DFT results

Crystal & Symmetry & System & Functional & Remark & Result & experimental value \\
\hline
LaCu$_{7}$O$_{12}$ (lanthanum copper oxide) & Im-3 & - & r2SCAN & - & mean linear thermal expansion (1000 K) 10.3 ppm/K; mean linear thermal expansion (1300 K) 10.4 ppm/K & - \\
CaPd5Au6 & Cmmm & - & r2SCAN & - & reflectance (450 nm) 51 %; reflectance (550 nm) 50 %; reflectance (633 nm) 55 %; reflectance (650 nm) 56 % & - \\
P4/nmm barium hydride iodide (001) covered by P-3m1 MgAl$_{2}$C$_{2}$(10-11) & - & - & r2SCAN+rVV10 with HSE06 band edges & - & valence offset (film less substrate) 2.14 eV; conduction offset (film less substrate) 1.17 eV & - \\
Ga$_{3}$SSe$_{4}$Y$_{8}$ & R-3m & - & r2SCAN & - & absorption of a small sphere in water (400 to 700 nm) 21 μm²/μm³; absorption of a small sphere in water (700 to 1350 nm) 9.7 μm²/μm³ & - \\
Br$_{8}$Cs$_{3}$GeTl$_{3}$ & R-3m & - & r2SCAN+rVV10 shifted to the HSE06 gap & - & onset of direct absorption at 1 per μm 3.82 eV; computed onset above band gap 0.06 eV; onset of direct absorption at 10 per μm 4.54 eV; direct absorption at 589 nm 0.00 per μm; efficiency of an ideal solar cell 0.5 μm thick by direct absorption 0.2 % & - \\
CsNa$_{2}$PuCl$_{6}$ (cesium sodium plutonium chloride) & R3 & - & r2SCAN+U & - & energy above hull 38 meV/atom; density 3.48 g/cm³ & - \\
rhodium triphosphide (RhP$_{3}$) & Im-3 & - & r2SCAN & - & field gradient Vzz (Rh) -3.45 ×10²¹ V/m²; field gradient's asymmetry (Rh) 0.00; field gradient Vzz (P) -6.18 ×10²¹ V/m²; field gradient's asymmetry (P) 0.70 & - \\
LaWC2 & Pnma & - & r2SCAN & - & colour CIELAB (L*) 71; colour CIELAB (a*) 0.00; colour CIELAB (b*) 1; colour CIELAB (C*) 1 & - \\
CsCaTiCl$_{6}$ (cesium calcium titanium chloride) & C2 & - & r2SCAN+U+rVV10 shifted to the HSE06 gap & - & refractive index at long wavelengths 1.65; electronic permittivity 2.71; refractive index at 589 nm 1.67; birefringence at long wavelengths 0.018; birefringence at 589 nm 0.022; Abbe number 30 & - \\
BiZn2VO6 & P-1 & Cr on Zn's site, site 2i at 0.28 0.39 0.67, in the growth that favours it most & r2SCAN with HSE06 band edges & - & formation energy with Fermi level in mid gap 1.14 eV & - \\
ScVN$_{2}$ (scandium vanadium nitride) & Fd-3m & - & PBEsol+DMFT at 600 K & - & magnetic ions' share of the states at the poorer edge of the gap by DMFT, taken as 0 if there is no gap or a wide band sets it 0.00 % & - \\
Pm$_{6}$UO$_{12}$ (promethium uranium oxide) & R-3 & - & r2SCAN & - & distance to the next valence band 0.00 eV & - \\
SnBi & P4/nmm & - & r2SCAN+rVV10 & - & states at the Fermi level per eV per atom of its element (Sn 5s) 0.11; states at the Fermi level per eV per atom of its element (Sn 5p) 0.30; states at the Fermi level per eV per atom of its element (Bi 6s) 0.028; states at the Fermi level per eV per atom of its element (Bi 6p) 0.28 & - \\
ordered In$_{0.25}$Ga$_{0.75}$Se & Cm & nanosheet, 2 layers & rVV10 & - & cleavage energy 0.3 J/m2 & - \\
Pnma YF3(010) on P-43m Cu3VS4(110) & - & - & r2SCAN+rVV10 & - & work of separation 0.47 J/m²; shortest distance across 2.01 Å; interface dipole -0.33 eV & - \\
H$_{3}$LiO$_{2}$ & C2/m & +1.5% biaxial strain in the (001) plane & HSE06+D3 & - & lattice constant a 7.378 Å; lattice constant b 8.315 Å; lattice constant c 3.093 Å; density 1.575 g/cm³; mean distance to the nearest neighbour 1.148 Å; shortest distance from O to its first shell of neighbours 0.967 Å & H3LiO2 (C2/m): a = 7.37, b = 8.26, c = 3.19 Å (diffraction, on the paper's own axes); unstrained H3LiO2 (monoclinic, C2/m): density 1510 kg/m³ (298 K) \\
Cu$_{2}$In$_{2}$SSe$_{3}$ & C2 & substitutional Tm on the In site, in the growth that favours it most & r2SCAN with HSE06 band edges & - & formation energy with Fermi level in mid gap 1.23 eV & - \\
AlIr$_{2}$NiTi$_{3}$Zn$_{2}$ & Amm2 & - & r2SCAN & metallic, and in good metals electrons carry most of the heat & bulk over shear modulus 2.54; longitudinal sound speed 5.31 km/s; transverse sound speed 2.70 km/s; mean sound speed 3.02 km/s; Debye temperature 370 K; minimum lattice thermal conductivity 1.0 W/(m K) & - \\
AuGeOSc$_{4}$ & Cmcm & - & r2SCAN & - & colour CIELAB (L*) 73; colour CIELAB (a*) 0.00; colour CIELAB (b*) 4; colour CIELAB (C*) 4 & - \\
Ti$_{2}$Ta$_{2}$NbC$_{5}$ (titanium tantalum niobium carbide) & C2/m & (301) facet & r2SCAN & - & surface energy 1.8 J/m2 & - \\
C$_{9}$H$_{4}$FeN$_{2}$O$_{4}$ & P2$_{1}$/c & - & r2SCAN+rVV10 & - & mean field temperature 17 K; Curie Weiss temperature -15 K; magnon bandwidth 2.4 meV; fastest magnon speed 1.1 km/s & - \\
intermetallic ScTiGaAl$_{5}$ & P4/mmm & spin-orbit: if heavy & phonons alone in r2SCAN, at 300 K & - & phonon-limited resistivity at 300 K in r2SCAN, with any correction for spin-orbit coupling 12.26 μΩ cm; mean free path of electrons at 300 K in r2SCAN, with any correction for spin-orbit coupling 12.9 nm & - \\
C$_{2}$Mo$_{3}$N$_{2}$Ta(11-20) surface & P-6m2 & 5.8 Å film & r2SCAN+SOC & - & work function 4.0 eV & - \\
Ta2TiSi2C5 & P3m1 & - & r2SCAN+SOC & - & volume 12 Å³/atom & - \\
F-43m zinc sulfide (110) covered by P4/nmm SrTiN$_{2}$(001), fit 2 & - & - & r2SCAN+rVV10 with HSE06 band edges & - & valence offset (film less substrate) 1.70 eV; conduction offset (film less substrate) 0.217 eV & - \\
Al$_{2}$Ge$_{2}$O$_{7}$ & C2/c & - & r2SCAN+SOC & - & valence spin splitting 0.00 meV; valence spin splitting coefficient α 0.00 eV Å; conduction spin splitting 0.00 meV; conduction spin splitting coefficient α 0.00 eV Å & - \\
Al$_{2}$As$_{2}$In$_{3}$Sb$_{3}$ & R3m & at 1.5 GPa & HISS & doubtful & computed band gap 0.5 eV & - \\
LaRuPtGe$_{2}$ (lanthanum ruthenium platinum germanide) & P4/nmm & - & r2SCAN & - & quadrupole coupling size (Ru) 101 MHz; highest NQR line (Ru) 30.4 MHz & - \\
BaCuTaTe$_{4}$ (barium copper tantalum telluride) & I222 & - & r2SCAN & - & computed least direct gap 1.36 eV & - \\
VSnO$_{4}$ (vanadium tin oxide) & P-42$_{1}$m & 2 + 2 superlattice & LAK & doubtful & hole mass (harmonic mean over directions) 4.875 m_e & - \\
amorphous Ge5S81Te14 & - & - & r2SCAN+rVV10 & a learned potential made the glass & electronic dielectric constant 6.49; static dielectric constant 10.1 & - \\
YScCr2O6 & R3 & - & r2SCAN+U & - & mean Bader charge (Y) 2.23 e; mean Bader charge (Sc) 2.10 e; mean Bader charge (Cr) 1.86 e; mean Bader charge (O) -1.34 e & - \\